Computed values

the HfCoGa5 (113) surface (#123) (ISPIN = 1) was studied in r²SCAN, where its vacuum work function equals 4.33 eV.

Rh(SH)S (#160) was studied in HSE06, where its calculated energy gap equals 2.22 eV.

Within revPBE, Cs2SnP2Se6 (#14) (remark: it relaxed far from the starting structure) is found to have an E_form of -0.61 eV atom⁻¹.

Within r²SCAN, SrPt(BO3)2 (R-3) is found to have an atomic volume of 11.5 A^3/atom.

Within r²SCAN, Zr2Co2In (#127) is found to have an E_form of -0.35 eV atom⁻¹.

the Sr6YRh(BO3)6 (10-11) surface (#148) (top layer half a plane of YO2, then B, from the bulk band edges) was studied in r²SCAN, where its surface ionization potential equals 4.98 eV.

Mn17Fe12 (I-43m) was studied in r²SCAN, where its modulus of elasticity in shear equals 63 GPa and its Young modulus equals 155 GPa.

Within r²SCAN, H in an interstitial position in rhombohedral NdAlO3 (remark: 4f moments left out) is found to have a V(host + one H atom) − V(host) of 3.8 Å^3 and a total magnetic moment of the cell with one extra H atom relative to the pristine cell of 0.00 μB.

Within r²SCAN, Nb2CP (P63/mmc) is found to have a ρ of 6.96 g/cm³, an energy relative to competing phases of 11 meV per atom, a cohesive energy of the solid of 6.85 eV atom⁻¹ and a DOS at the Fermi level of 0.33 per eV per atom. When it is measured, the density is 7.09 g/cm³ (theoretical density from lattice parameters).

infinite-layer LaNiO2 ((001) in-plane biaxial strain of -2.4%, no out-of-plane cell relaxation) was studied in HSE06, where its magnetic moment equals 0.24 μB/atom.

Within rVV10, Bi3Se4 (#166) is found to have an E_form of -0.32 eV atom⁻¹. Experiment gives it a formation enthalpy of -204.5 kJ/mol (powder, 298 K, EMF of concentration cells).

Within r2SCAN+U+rVV10, Li2MoCl6 (#148) is found to have a lithium electric field gradient (V_zz) of -0.011 ×10²¹ V/m², an electric field gradient asymmetry η at the lithium nucleus of 0.00, a Li quadrupolar coupling constant C_Q (absolute value) of 0.011 MHz, a highest nuclear quadrupole resonance frequency of lithium of 0.005 MHz, a molybdenum electric field gradient (V_zz) of 16.2 ×10²¹ V/m² and an electric field gradient asymmetry η at the molybdenum nucleus of 0.00.

Within HSE06, Co7(HPO4)4(PO4)2 (#2) is found to have a maximum absolute local magnetic moment on Co (atomic-sphere integration) of 2.66 μB.

Within r2SCAN+U, Y2MgNiO6 (#14) is found to have an energy above the hull (EAH) of 13 meV per atom and a ρ of 5.56 g/cm³.

Within HSE06, La2O2Se (#164) is found to have a calculated energy gap of 3.38 eV.

the SmAgAs2 (411) surface (#62) was studied in r²SCAN, where its vacuum work function equals 4.29 eV.